Computed values

r2SCAN gives 119Sn Mössbauer spectroscopy of SnCrKS$_4$ (No. 6) an isomer shift against CaSnO3 or SnO2 (Sn) of 1.16 mm/s, a quadrupole splitting (Sn) of 0.14 mm/s, a field gradient Vzz (Sn) of -1.59 ×10²¹ V/m² and a field gradient's asymmetry (Sn) of 0.67.

PBE predicts that orthorhombic cesium lead bromide (No. 62) has a static permittivity of 28.0. As measured, CsPbBr3 (Pnma) has a static permittivity of 20.5 (MHz dielectric measurement).

r2SCAN + spin-orbit coupling predicts that n-type carriers in anti-Ruddlesden–Popper Ba$_4$As$_2$O (No. 139) (remark: The undoped crystal's own electrons and holes change the coefficient by 10 μV/K or more up to 10¹⁸ per cm³ at 900 K, and the second set's often at heavier doping and lower temperature too. Those values hang on the gap, and on giving electrons and holes the same relaxation time. r2SCAN usually makes a gap too narrow. HSE06 gives these bands a gap of 1.13 eV) has a highest power factor over relaxation time (with a coefficient of at least 100 microvolt per K, 900 K) of 12 ×10¹⁰ W/(m K² s).

r2SCAN predicts that Al$_5$AgNi$_4$ (No. 123) (remark: metallic, and in good metals electrons carry most of the heat) has an electronic thermal conductivity by Wiedemann Franz at 300 K of 100 W/(m K), a bulk over shear modulus of 2.16, a longitudinal sound speed of 6.30 km/s, a transverse sound speed of 3.37 km/s, a mean sound speed of 3.77 km/s, a Debye temperature of 482 K and a minimum lattice thermal conductivity of 1.3 W/(m K).

r2SCAN predicts that AgNiLa$_2$C (No. 123) has a resistivity times mean free path along worst axis of 18.0 ×10⁻¹⁶ Ω m².

derived from HSE06, and from the study of a defect (r2SCAN, against HSE06's band edges, with one trapped carrier's self-interaction removed) predicts that Zn replacing Ga in ordered K$_{0.25}$Na$_{0.75}$GaO$_2$ (No. 81) has a distance of the dopant's acceptor level from the nearer band edge of 2.08 eV.

r2SCAN+rVV10 with HSE06 band edges predicts that an interstitial H atom in MgBi$_2$Se$_4$ (No. 166) has a transition level above valence band (+1/-1) of 0.88 eV and a transition level below conduction band (+1/-1) of 0.32 eV.

r2SCAN+rVV10 gives ZrPm$_2$Cs$_2$S$_6$ (No. 12) a nearest neighbours (Zr–S) of 2.60 Å, a nearest neighbours (Pm–S) of 2.81 Å and a nearest neighbours (Cs–S) of 3.45 Å.

r2SCAN gives RhTa$_3$Ti$_2$ (No. 12) a states at the Fermi level of 0.94 per eV per atom.

r2SCAN+rVV10 gives TbFe(CN)6·4H2O (Cmcm) a mean phonon frequency (Tb) of 133 cm-1, a mean phonon frequency (Fe) of 340 cm-1, a mean phonon frequency (C) of 714 cm-1, a mean phonon frequency (O) of 376 cm-1, a mean phonon frequency (N) of 549 cm-1 and a mean phonon frequency (H) of 1661 cm-1.

r2SCAN+rVV10 predicts that In$_2$MoO$_{10}$Te$_2$ (No. 14) has a computed least direct gap of 3.16 eV and a computed band gap with spin-orbit coupling of 3.06 eV.

r2SCAN + spin-orbit coupling predicts that electron transport in SnLaSbO6 (P312, trigonal) has a Seebeck coefficient at 600 K (doping 1e+18 per cm³) of -486 μV/K, a Seebeck coefficient at 600 K (doping 1e+19 per cm³) of -291 μV/K and a Seebeck coefficient at 600 K (doping 1e+20 per cm³) of -119 μV/K.

r2SCAN predicts that the (201) surface of Sc3TaN4 (Cmmm) has a work function of 2.12 eV.

r2SCAN shifted to the HSE06 gap gives NbK$_5$O$_5$ (No. 15) an onset of direct absorption at 1 per μm of 4.35 eV, a computed onset above band gap of 0.17 eV, an onset of direct absorption at 10 per μm of 5.33 eV, a direct absorption at 589 nm of 0.00 per μm and an efficiency of an ideal solar cell 0.5 μm thick by direct absorption of 0.0 %.

r2SCAN+rVV10 gives C5H2AgN5 (Pna2_1, orthorhombic) an energy above hull of 279 meV/atom, a cohesive energy of 5.23 eV/atom and a density of 2.81 g/cm³.

r2SCAN gives CsCl-type cobalt monosilicide (No. 221) (at 300 K) (remark: These force constants put the top of the spectrum at 397 cm⁻¹, where frozen waves give 421, so the fit is doubtful) a cubic forces at classical thermal displacements percent of harmonic of 19, a four phonon percent of heat carrying phonons scattering of 7 and a tunnelling percent of conductivity of 1.

r2SCAN predicts that WTi$_3$B$_4$ (No. 6) has a states at Fermi level with spin-orbit coupling of 0.38 per eV per atom and a cohesive energy with spin-orbit coupling of 6.66 eV/atom.

r2SCAN+rVV10 with HSE06 band edges predicts that Si replacing P in CdSbP (No. 5) (in the growth that favours it most) has a formation energy with Fermi level at valence band top (charge 0) of 1.69 eV and a formation energy with Fermi level at valence band top (charge -1) of 1.69 eV.

r2SCAN gives Mg$_4$Y$_2$Ca$_3$ (No. 164) a states at the Fermi level per eV per atom of its element (Ca 3d) of 0.73 and a states at the Fermi level per eV per atom of its element (Y 4d) of 1.66.

HSE06+D3(BJ) gives ordered GeSSe$_{0.5}$Te$_{0.5}$ (No. 6) a density of states within about 0.2 eV of the Fermi level of 0.209 states/eV per atom.

r2SCAN+rVV10 gives RbH2PO2 (Pnma) a volume of 15.2 Å³/atom. In the lab, it shows a volume of 16.05 Å³/atom (298 K, diffraction).

r2SCAN gives Pd$_9$Ta$_2$Te (No. 123) an electrons per atom (filled shells, Te 5p) of 4.2 and a band centre from the Fermi level (filled shells, Te 5p) of -4.26 eV.

r2SCAN predicts that zinc thioaluminate (No. 82) has a bulk modulus of 52 GPa.

r2SCAN gives GaZn$_3$Cu$_{12}$ (No. 123) a mean Bader basin volume (Cu) of 12.0 Å³, a mean Bader basin volume (Zn) of 11.7 Å³ and a mean Bader basin volume (Ga) of 12.7 Å³.

optPBE-vdW predicts that ordered In$_{0.125}$Ga$_{0.125}$Al$_{0.75}$As (No. 8) has a mean electron mass of 0.11 m_e.

r2SCAN with HSE06 band edges predicts that antisite Hf on the Na sublattice in NASICON-type NaHf$_2$As$_3$O$_{12}$ (in the growth that favours it most) has a formation energy with Fermi level in mid gap of 4.13 eV.

PBEsol predicts that B1 cesium bromide has a lattice constant a of 7.201 Å, a density of 3.785 g/cm³, a mean distance to the nearest neighbour of 3.601 Å and a mean distance from Cs to its 6 nearest neighbours of 3.601 Å. In the lab, CsBr (Fm-3m) shows a = 7.23 Å (β, rock-salt). In the lab, CsBr (Pm-3m) shows a density of 4.4571 g/cm³ (260 K).

r2SCAN gives VLiK$_2$O$_4$ (No. 12) (at 300 K) a frequency below which heat is carried in 100 nm grains (50%) of 62 cm-1.

PBEsol predicts that AlZrSr$_2$O$_6$ (No. 139) has a density of states within about 0.4 eV of the Fermi level of 0.483 states/eV per atom.

r2SCAN gives SnMnSr (No. 129) (at 1.5 GPa) a change in volume of -3.281 %.

r2SCAN gives ZnAu$_3$ (R2) a computed band gap with spin-orbit coupling of 0.00 eV.

r2SCAN gives Li2InGaS3Se (P1) a mean electronic relative permittivity of 4.792 and a long-wavelength refractive index (mean over directions) of 2.189.